At the DFT (r2SCAN) level, Na$_{2}$GeO$_{3}$(110) (Cc, No. 9) shows a surface energy γ of 0.57 J m-2.
According to r2SCAN with HSE06 band edges, a $\mathrm{V_{Ba}}$ center in Ba$_{2}$Nb$_{2}$O$_{7}$ (Cmc2$_{1}$, No. 36) (crystallographic site 4a located at 0, 0.05, 0) has a (2+/+) charge transition level above the VBM of 0.65 eV, a (2+/+) charge transition level below the CBM of 3.61 eV, a (+/0) charge transition level above the VBM of 1.08 eV, a (+/0) charge transition level below the CBM of 3.18 eV, a (0/2-) charge transition level above the VBM of 1.22 eV and a (0/2-) charge transition level below the CBM of 3.04 eV.
According to r2SCAN+rVV10, In4Bi3 (R-3) has a L* (CIELAB colour) of 89, an a* of -1, a yellowness (b*) of 1 and a chroma (C*$_{ab}$) of 1.
At the DFT-PBEsol level, ordered CdSe$_{0.6}$Te$_{0.4}$ (Imm2, No. 44) ((010) in-plane biaxial strain of +1.6%, no out-of-plane cell relaxation) shows a theoretical band gap of 0.36 eV. Measurements on CdSe0.6Te0.4 (hexagonal, P63mc) find a band gap of 1.55 eV (film, optical absorption).
At the hybrid DFT (HSE06) level, Hf$_{3}$Al$_{2}$ (P4$_{2}$/mnm, No. 136) shows a density of states within about 0.4 eV of the Fermi energy of 0.667 states/eV per atom.
At the MS2 level, ordered NaAlSe$_{1.5}$S$_{0.5}$ (P1, No. 1) shows a conduction-band effective mass of 0.27 mₑ.
At the strained cells' levels (r2SCAN, without spin-orbit coupling) level, CaMg5Sb4 (P-3m1) shows a hole deformation potential of 3.6 eV.
At the DFT (r2SCAN) level, LaMg2SnGe (I4mm) shows a Mg NQCC (absolute value) of 0.711 MHz, a highest zero-field quadrupole resonance frequency of the Mg nuclei of 0.211 MHz, a V$_{zz}$(Sn) of 17.9 ×10²¹ V/m², an EFG asymmetry (Sn) of 0.00, a V$_{zz}$(Ge) of 9.89 ×10²¹ V/m² and an EFG asymmetry (Ge) of 0.00.
At the DFT (r2SCAN) level, ordered KHg$_{0.5}$Zn$_{0.5}$F$_{3}$ (Fm$\bar{3}$m, No. 225) shows a V$_{zz}$(K) of 0.00 ×10²¹ V/m², a V$_{zz}$(Hg) of 0.00 ×10²¹ V/m², a V$_{zz}$(Zn) of 0.00 ×10²¹ V/m², a V$_{zz}$(F) of 9.95 ×10²¹ V/m² and an EFG asymmetry (F) of 0.00.
At the r2SCAN+rVV10 level, Sr3PN (Pm-3m) shows an energy above the convex hull of 61 meV atom⁻¹, an atomization energy per atom of 3.86 eV/atom and a D$_{calc}$ of 4.02 g/cm³.
At the r2SCAN+rVV10 level, C$_{6}$H$_{10}$CuN$_{2}$O$_{6}$S (P$\bar{1}$, No. 2) shows a shortest N–H bond length of 1.03 angstrom, a shortest H–C bond length of 1.09 angstrom, a shortest C–O bond length of 1.25 angstrom, a shortest N–C bond length of 1.31 angstrom, a shortest C–S bond length of 1.74 angstrom and a shortest Cu–O bond length of 1.97 angstrom.
According to r2SCAN+U, Na$_{3}$GaCr$_{3}$O$_{8}$ (R$\bar{3}$m, No. 166) has a shortest Cr–O bond length of 1.97 angstrom, a shortest Ga–O bond length of 1.99 angstrom and a shortest Na–O bond length of 2.36 angstrom.
According to r2SCAN+rVV10, a chemically disordered alloy of Hg$_{0.257}$Mg$_{0.743}$Te (F$\bar{4}$3m, No. 216) has a formation energy from the elements of -0.80 eV/atom.
At the r2SCAN+rVV10 level, LaY$_{2}$Se$_{3}$ (Immm, No. 71) shows a bare intraband plasma frequency ħω_p of 5.45 eV, a minimum unscreened plasma energy over polarizations of 5.11 eV, a lowest bulk plasmon energy of 11.72 eV, a −ε′/ε″ (633 nm) of 1.1, a percentage of solar radiation absorbed by an opaque slab of 36 % and a visible transmittance T$_{vis}$ at a film thickness of 10 nm of 72 %.
At the r2SCAN with spin–orbit coupling level, In$_{3}$AsTe$_{3}$ (Cm, No. 8) (remark: The undoped crystal's own electrons and holes change the coefficient by 10 μV/K or more up to 10¹⁸ per cm³ at 300 K, up to 10¹⁹ at 600 K and up to 10²⁰ at 900 K, and the second set's often at heavier doping and lower temperature too. Those values, of which some even have their sign reversed, hang on the gap, and on giving electrons and holes the same relaxation time. r2SCAN usually makes a gap too narrow. HSE06 gives these bands a gap of 0.37 eV) shows a Seebeck coefficient along the maximum-conductivity direction at zero doping and T = 300 K of -13 μV/K, a Seebeck coefficient along the maximum-conductivity direction at zero doping and T = 600 K of 8 μV/K, a Seebeck coefficient along the maximum-conductivity direction at zero doping and T = 900 K of 9 μV/K, an intrinsic S at room temperature along the principal axis with the second-largest σ of -161 μV/K, an intrinsic S at T = 600 K along the principal axis with the second-largest σ of -136 μV/K and an intrinsic S at T = 900 K along the principal axis with the second-largest σ of -139 μV/K.
According to DFT (r2SCAN), ZrTi$_{3}$Nb$_{3}$ (P2$_{1}$/m, No. 11) (remark: With all its spins parallel, the crystal lies 6.5 meV per spin above this order in r2SCAN, which is far less than in the model. So its spins don't follow the model, and none of these values can be relied on) has a Néel transition temperature of 70 K, a MFA critical temperature T$_{c}$ of 146 K, a T$_{CW}$ of -54 K, a width of the magnon spectrum of 125 meV, a maximum spin wave speed c$_{max}$ of 39 km s⁻¹ and a magnon velocity (minimum) of 7.4 km s⁻¹.
At the DFT (r2SCAN) level, Ti$_{4}$AlGe$_{6}$Si (I$\bar{4}$m2, No. 119) shows a density of electronic states at ε$_{F}$ of 0.22 per eV per atom.
According to DFT (r2SCAN), Zn$_{4}$Ga (C2/m, No. 12) has a single-crystal elastic constant C46 of -14.3 GPa.
According to DFT (r2SCAN), Y2MnC2 (Pnma) has a mean Bader effective charge Q$_{B}$ of Y of 1.65 e, a mean Bader effective charge Q$_{B}$ of Mn of 0.31 e and a mean Bader effective charge Q$_{B}$ of C of -1.80 e.
According to DFT (r2SCAN), Sc2ZrAu4Zn2 (Amm2) has a volume-specific absorption cross-section σ$_{abs}$/V of a small sphere in H₂O (400–700 nm) of 18 μm²/μm³ and a volume-specific absorption cross-section σ$_{abs}$/V of a small sphere in H₂O (700–1350 nm) of 5.8 μm²/μm³.
According to DFT (r2SCAN), Zr$_{2}$TiNiIr$_{2}$Al$_{3}$ (Amm2, No. 38) has an imaginary part of the dielectric constant due to interband transitions at 3 eV of 17 and an imaginary part of the dielectric constant due to interband transitions at 5 eV of 10.
At the r2SCAN+rVV10 level, Pt(001)/corundum-type Al$_{2}$O$_{3}$(0001) shows an interlayer distance at the interface of 2.00 angstrom.
At the DD-RSH-CAM level, a $\mathrm{H_{i}}$ center in Mg$_{2}$HgSe$_{3}$ (Cc, No. 9) shows a (+/-) charge transition level above the VBM of 2.30 eV and a (+/-) charge transition level below the CBM of 0.53 eV.
At the r2SCAN+rVV10 shifted to the HSE06 gap level, Ag2Ga2Te3Se (C2) shows a theoretical optical absorption onset relative to E$_{g}$ of 0.17 eV, an absorption threshold for vertical transitions at α = 10 μm⁻¹ of 2.31 eV, a 589 nm absorption coefficient due to k-conserving transitions of 6.3 per μm and a maximum theoretical PV efficiency for a 0.5-micrometer-thick absorber (direct absorption only) of 28.9 %.
According to hybrid DFT (HSE06), MoNi4 (I4/m) has a formation energy from the elements of 0.10 eV/atom.
At the PET-OMAD-S (machine-learned potential) level, Nb2VS3 (R32) shows a bulk modulus of 171 GPa.
At the DFT (r2SCAN) level, Ba2LaTaO6 (R-3) shows a formation energy from the elements of -3.43 eV/atom.
According to r2SCAN+rVV10, TiAlN$_{2}$(001) [rock salt (100)] on top of PdTe(10$\bar{1}$0) has an interface separation energy of 1.70 J m-2, a closest atomic contact across the interface of 2.45 angstrom and a contact potential difference of -3.37 eV.
According to r2SCAN+rVV10, Na$_{2}$(HPO$_{3}$F)$_{2}$·5H$_{2}$O (C2/c, No. 15) has a mean Na Bader volume of 8.2 Å3, a mean H Bader volume of 1.8 Å3, a mean P Bader volume of 2.9 Å3, a mean O Bader volume of 18.6 Å3 and a mean F Bader volume of 16.8 Å3.
At the DFT (r2SCAN) level, YPdP (P6$_{3}$/mmc, No. 194) shows a bare intraband plasma frequency ħω_p of 2.97 eV, a minimum unscreened plasma energy over polarizations of 2.70 eV, a lowest bulk plasmon energy of 16.93 eV, a percentage of solar radiation absorbed by an opaque slab of 56 %, a visible transmittance T$_{vis}$ at a film thickness of 10 nm of 27 % and a hyperbolic bandwidth of 0.01 eV.
According to DFT (r2SCAN), Hf$_{4}$Zr$_{2}$PbSnB$_{10}$ (P3m1, No. 156) has a magnetic moment per atom of 0.00 μB per atom.
According to r2SCAN with HSE06 band edges, a $\mathrm{N_{O}}$ center in SrZn$_{2}$(AsO$_{4}$)$_{2}$ (P2$_{1}$/c, No. 14) (Wyckoff position 4e at (0.28, 0.63, 0.0)) has a number of singly occupied orbitals in the +1 charge state of 2, a number of singly occupied orbitals in the 0 charge state of 1 and a number of singly occupied orbitals in the -1 charge state of 0.00.